{"compound": "LiRuGa2", "space_group": "Fm-3m", "method": "PET-OMAD-S (machine-learned potential)", "bulk modulus [GPa]": 118}
{"compound": "GePbC2", "space_group": "P-4m2", "method": "GGA-PBEsol", "bulk modulus [GPa]": 136}
{"compound": "brucite MgH2O2", "space_group": "P-3m1", "system": "at 1.5 GPa", "method": "PBE+D3(BJ)", "bulk modulus [GPa]": 66, "lab value": "MgH2O2 (brucite (CdI2-type, trigonal), P-3m1) at ambient pressure: bulk modulus = 36.7 GPa (single crystal, 300 K, Brillouin spectroscopy)"}
{"compound": "LiAc2FeO6", "space_group": "Fm-3m", "method": "r2SCAN+U", "bulk modulus [GPa]": 150}
{"compound": "PaOs", "space_group": "Cmcm", "method": "r2SCAN meta-GGA", "bulk modulus [GPa]": 180}
{"compound": "sulvanite copper niobium sulfide", "space_group": "P-43m", "method": "r2SCAN meta-GGA", "bulk modulus [GPa]": 43}
{"compound": "Li2Gd2InSn", "space_group": "P-4m2", "method": "r2SCAN meta-GGA", "bulk modulus [GPa]": 47}
{"compound": "K4Br3Cl", "space_group": "Pm-3m", "method": "PET-OMAD-S (machine-learned potential)", "bulk modulus [GPa]": 16}
{"compound": "CePdSn", "space_group": "Pnma", "method": "r2SCAN meta-GGA", "bulk modulus [GPa]": 82}
{"compound": "K3LiBr4", "space_group": "Pm-3m", "method": "GGA-PBE", "bulk modulus [GPa]": 15}
{"compound": "AgSnSbTe3", "space_group": "Imm2", "method": "r2SCAN+rVV10", "bulk modulus [GPa]": 51}
{"compound": "disilicon dinitride oxide (Si2ON2)", "space_group": "Cmc2_1", "method": "r2SCAN+rVV10", "bulk modulus [GPa]": 126}